* Ca₂Ag₁₇ (R3̄m): DFT (r2SCAN) 4d orbital population per Ag atom (occupied states) 9.9, silver 4d band centre (filled states only, Fermi level at zero) -4.83 eV
* HfTi2N4 (Cmcm), electrons: r2SCAN + spin-orbit coupling (remark: The undoped crystal's own electrons and holes change the coefficient by 10 μV/K or more up to 10²⁰ per cm³ at 300 K, up to 10²⁰ at 600 K and up to 10²¹ at 900 K, and the second set's often at heavier doping and lower temperature too. Those values, of which some even have their sign reversed, hang on the overlap, and on giving electrons and holes the same relaxation time. r2SCAN can close a real gap. HSE06 gives these bands no gap) Seebeck coefficient S at T = 900 K and doping concentration 1e+18 cm⁻³ 2 μV K⁻¹, Seebeck coefficient S at T = 900 K and doping concentration 1e+19 cm⁻³ 2 μV K⁻¹, Seebeck coefficient S at T = 900 K and doping concentration 1e+20 cm⁻³ -3 μV K⁻¹, Seebeck coefficient S at T = 900 K and doping concentration 1e+21 cm⁻³ -44 μV K⁻¹
* Ca₂ZrTiO₆ (P4/mmm): DD-r2SCANH computed band gap 3.67 eV
* HgZn₃SeTe₃ (R3m), in the unit cell of HgZn₃STe₃: SevenNet-l3i5 (machine-learned potential) minimum optical phonon frequency ω_min at the Γ point (imaginary modes negative) 20.04 cm^-1
* Ba₂Sn₃Ge₂ (C2/m): DFT (r2SCAN) 5p orbital population per Ba atom (occupied states) 6.0, barium 5p band centre (filled states only, Fermi level at zero) -13.94 eV, 5s orbital population per Sn atom (occupied states) 1.6, tin 5s band centre (filled states only, Fermi level at zero) -6.78 eV, 5p orbital population per Sn atom (occupied states) 2.8, tin 5p band centre (filled states only, Fermi level at zero) -2.42 eV
* BiTiRuO₆ (P312): DFT (r2SCAN) mean atoms-in-molecules (AIM) basin volume for Bi 17.5 Å3, mean atoms-in-molecules (AIM) basin volume for Ti 6.8 Å3, mean atoms-in-molecules (AIM) basin volume for Ru 9.9 Å3, mean atoms-in-molecules (AIM) basin volume for O 13.3 Å3
* Ca₃Ni₂Sn₇ (Cmmm): DFT (r2SCAN) absorptive part of the interband relative permittivity at 0.5 eV 75, absorptive part of the interband relative permittivity at 0.75 eV 36, absorptive part of the interband relative permittivity at 1 eV 33, absorptive part of the interband relative permittivity at 1.25 eV 26, absorptive part of the interband relative permittivity at 1.5 eV 22, absorptive part of the interband relative permittivity at 2 eV 15
* RbHI₂ (I4/mcm): r2SCAN-L (remark: doubtful) hole effective mass (harmonic mean over directions) 0.932 m0
* Ba₂PdPt₃Ga₄ (P4̄m2): DFT (r2SCAN) stiffness coefficient c11 125 GPa, stiffness coefficient c12 65.5 GPa, stiffness coefficient c13 76.6 GPa, stiffness coefficient c33 110 GPa, stiffness coefficient c44 33.6 GPa, stiffness coefficient c66 2.9 GPa
* La3Rh4Sn13 (Pm-3n): DFT (r2SCAN) lanthanum 5d density of states at the Fermi energy per eV per lanthanum atom 0.33, lanthanum 4f density of states at the Fermi energy per eV per lanthanum atom 0.076, rhodium 4d density of states at the Fermi energy per eV per rhodium atom 0.18, tin 5s density of states at the Fermi energy per eV per tin atom 0.039, tin 5p density of states at the Fermi energy per eV per tin atom 0.24
* Ca2AgAu4Ge3 (P-4m2): DFT (r2SCAN) perceptual lightness L* 79, CIE a* 0.00, CIELAB b* 7, CIELAB chroma C* 7
* CoPd3 (P4/mmm): DFT (r2SCAN) absorptive part of the interband relative permittivity at 0.5 eV 63, absorptive part of the interband relative permittivity at 0.75 eV 43, absorptive part of the interband relative permittivity at 1 eV 46, absorptive part of the interband relative permittivity at 1.25 eV 39, absorptive part of the interband relative permittivity at 1.5 eV 33, absorptive part of the interband relative permittivity at 2 eV 19
* amorphous La2Hf2O7, interstitial Ag: hybrid DFT (HSE06) (remark: this method missed its lab check; a learned potential made the glass; often inside a band) standard deviation of the site distribution of vertical levels for the +2 to +3 transition, referenced to the valence band top 0.08 eV, standard deviation of the site distribution of vertical levels for the +1 to +2 transition, referenced to the valence band top 0.17 eV
* potassium hexabromoplatinate(IV) (C2/m): r2SCAN+rVV10 electron density-of-states effective mass 0.80 m0, conduction-band effective DOS at 300 K 1.8e+19 cm^-3, energy difference between the first and second conduction bands 0.93 eV, effective hole mass 2.0 m0, hole density-of-states effective mass 3.4 m0, effective DOS Nv (T = 300 K) 1.6e+20 cm^-3
* Gd3InO6 (R-3): N12 maximum local spin moment 6.742 μ_B
* MgTa₂Zr (P4mm): r2SCAN-L formation energy 0.17 eV per atom
* Ti3TeSe6 (P-3m1): r2SCAN+rVV10 K 26.8 GPa
* Ta₂IrS₆ (C2/m): r2SCAN+rVV10 stiffness coefficient c11 43.5 GPa, stiffness coefficient c12 15.0 GPa, stiffness coefficient c13 15.3 GPa, stiffness coefficient c22 180 GPa, stiffness coefficient c23 37.5 GPa, stiffness coefficient c33 151 GPa
* GaRhSe3 (Pnma), at 600 K: r2SCAN+rVV10 grain-interior phonon thermal conductivity parallel to a at 100 nm grain size 1.3 W m-1 K-1, κL along b in a single 100 nm grain 7.1 W m-1 K-1, phonon thermal conductivity in the c direction inside one 100 nm grain 1.5 W m-1 K-1
* wurtzite-stannite Cu₂MgSiS₄, point defect Feᵢ: r2SCAN, against HSE06's band edges donor CTL below the CB minimum 1.40 eV, acceptor energy level EA measured from the top of the valence band 2.66 eV, ionization energy of the deepest defect level, measured from the nearer band edge 1.40 eV
* tetragonal scheelite bismuth vanadate, point defect Cl(O): r2SCAN with HSE06 band edges (remark: further charges may be stable) E_ZPL (hole capture, initial charge 0) 2.23 eV, dFC (hole capture, initial charge state 0) 0.80 eV, ⟨ħω⟩ (h⁺ capture, initial q = 0) 71 meV, HR factor S, lower limit (h⁺ capture, charge state 0) 11.2, ΔEb (classical, nonradiative hole capture, q = 0) 0.65 eV, luminescence band maximum for radiative capture of a hole by the defect with charge 0 1.44 eV
* MgZrP (P4/nmm): DFT (r2SCAN) zz component of the Mg electric-field-gradient tensor in its principal axis system -2.82 ×10²¹ V/m², magnesium electric field gradient (EFG) asymmetry parameter 0.00, absolute value of the nuclear quadrupole coupling constant of magnesium 13.6 MHz, highest NQR transition frequency for Mg 4.07 MHz, zz component of the Zr electric-field-gradient tensor in its principal axis system 0.53 ×10²¹ V/m², zirconium electric field gradient (EFG) asymmetry parameter 0.00
* Ca2AlO3Br (P4/nmm): a hybrid's calculation of manganese's light (HSE06 ΔSCF on r2SCAN+U's structure, scaled to measurement) photon energy of Mn(II) emission 1.814 eV
* amorphous germanium-arsenic-tellurium (40 at.% Ge, 10 at.% As and 50 at.% Te): r2SCAN+rVV10 (remark: a learned potential made the glass) mass density ρm 5.417 g/cc, modulus of elasticity 27.7 GPa, mean coordination number 2.95, bond length (mean) 2.672 Å, ΔEf 0.0654 eV per atom